Simulation summary

When B1 K2 Se3 Tl1 [#11] is calculated with r2SCAN+rVV10, the electrons per atom (filled shells, Se 4p) is 4.6 and the band centre from the valence band top (filled shells, Se 4p) is -1.75 eV.

When a film of L12 NbRh3(100) on D0a TaNi3(010) is calculated with r2SCAN+rVV10, the work of separation is 4.90 J/m², the shortest distance across is 2.30 Å and the contact potential is 0.12 eV.

When B4 Cr1 Mo1 [#160] is calculated with anisotropic Eliashberg theory in r2SCAN, the superconducting temperature by anisotropic Eliashberg theory in r2SCAN is 0.2 K.

When Rh5ZnIn4 [P4/mmm] is calculated with r2SCAN, the shear modulus is 72.7 GPa, the Young's modulus is 192 GPa, the Poisson ratio is 0.32, the density is 10.9 g/cm³, the hydrostatic bulk modulus is 177 GPa and the universal anisotropy index is 0.36.

We ran PBEsol on Ta5Pt [Cmmm] and found that its volume is 17.1 Å³/atom.

When amorphous In0.83W0.17O1.755 is calculated with r2SCAN+rVV10 (remark: a learned potential made the glass; this method failed its lab check; its conductivities tend to be low), the Allen-Feldman thermal conductivity (100 K) is 0.412 W/(m K), the Allen-Feldman thermal conductivity (150 K) is 0.534 W/(m K), the Allen-Feldman thermal conductivity (200 K) is 0.617 W/(m K), the Allen-Feldman thermal conductivity (250 K) is 0.674 W/(m K), the Allen-Feldman thermal conductivity (400 K) is 0.762 W/(m K) and the Allen-Feldman thermal conductivity (500 K) is 0.789 W/(m K).

When hcp copper [#194] is calculated with r2SCAN (remark: metallic, and in good metals electrons carry most of the heat), the electronic thermal conductivity by Wiedemann Franz at 300 K is 330 W/(m K), the bulk over shear modulus is 2.96, the longitudinal sound speed is 5.06 km/s, the transverse sound speed is 2.44 km/s, the mean sound speed is 2.74 km/s, the Debye temperature is 363 K and the minimum lattice thermal conductivity is 1.1 W/(m K). When Cu (Fm-3m) is measured, the longitudinal speed of sound is 4.76 km/s (293 K, ultrasonic), the transverse speed of sound is 2.33 km/s (polycrystal), the mean speed of sound is 2.612 km/s (Debye average of CRC Handbook measured speeds) and the Debye temperature is 320 K (calorimetric).

When Li1 N1 Sr2 Te1 [#123] is calculated with PBEsol, the energy of formation is -1.06 eV/atom.

We ran r2SCAN on Ni2 Sc2 Sn1 [#127] and found that its density is 6.43 g/cm³, its energy above competing phases is 8 meV/atom, its cohesive energy is 4.72 eV/atom and its states at Fermi level is 0.69 per eV per atom.

When Mg1 Ni1 O6 Ti2 [#146] is calculated with r2SCAN+U, the mean spins with what they induce (Ni) is 2 μB.

We ran r2SCAN on the Mössbauer signal from 119Sn nuclei in Bi1 In4 Sn2 [#166] and found that its isomer shift against CaSnO3 or SnO2 (Sn) is 2.94 mm/s, its quadrupole splitting (Sn) is 0.05 mm/s, its field gradient Vzz (Sn) is -0.60 ×10²¹ V/m² and its field gradient's asymmetry (Sn) is 0.00.

When Ag1 Al1 Mg2 Se4 [#121] is calculated with HSE06, the electronic permittivity is 4.95, the refractive index is 2.23, the birefringence is 0.048, the reflectance below the gap is 0.144 and the electronic polarisability is 27.3 Å³ per formula unit.